Calculated properties

## silver metavanadate (AgVO₃) [R3c]
r2SCAN+rVV10 results
volume per atom: 11.0 Å³ per atom
observed: AgVO3 (C2/c): volume = 14.08 Å³/atom (diffraction)

## rock-salt HfN [Fm-3m]
r²SCAN results
volume per atom: 11.6 Å³ per atom
observed: volume = 11.53 Å³/atom (diffraction)

## Sc2RuB6 [P2/m]
GGA-PBE results
volume per atom: 9.7 Å³ per atom

## ScGaN₂ [R-3m]
rSCAN results
volume per atom: 10.4 Å³ per atom

## Sm2MgGa2 [P4/mbm]
GGA-PBE results
volume per atom: 24.8 Å³ per atom

## AlInP₂ [P-4m2]
PET-OMat-S (machine-learned potential) results
volume per atom: 23.4 Å³ per atom

## KLiTe [P4/nmm], +1% uniaxial strain along [001]
vdW-DF-cx results
volume per atom: 29.9 Å³ per atom
observed: unstrained KLiTe (P4/nmm): volume = 30.12 Å³/atom (diffraction)

## AgYTe₂ [R-3m]
HSE06 results
volume per atom: 29.3 Å³ per atom

## BaCl₃ [P2₁/m]
r²SCAN results
volume per atom: 31.9 Å³ per atom

## Li₃YBi₂Se₂S₄ [C2/m]
r2SCAN+D4 results
volume per atom: 21.9 Å³ per atom

## CsCl-type osmium monosilicide
GGA-PBE results
volume per atom: 12.9 Å³ per atom
observed: OsSi (P213): volume = 13.22 Å³/atom (diffraction)

## NaLi₂(CN₂)(N₃) [P-1]
r2SCAN+rVV10 results
volume per atom: 11.8 Å³ per atom

## RbSnS₄ [P2₁/c]
r2SCAN+rVV10 results
volume per atom: 27.9 Å³ per atom

## Na₂HgSn [F-43m]
GGA-PBEsol results
volume per atom: 23.3 Å³ per atom

## K₂PbMgI₆ [R3]
r2SCAN+rVV10 results
volume per atom: 42.5 Å³ per atom

## NaSrHg₂ [P4/mmm]
r²SCAN results
volume per atom: 27.9 Å³ per atom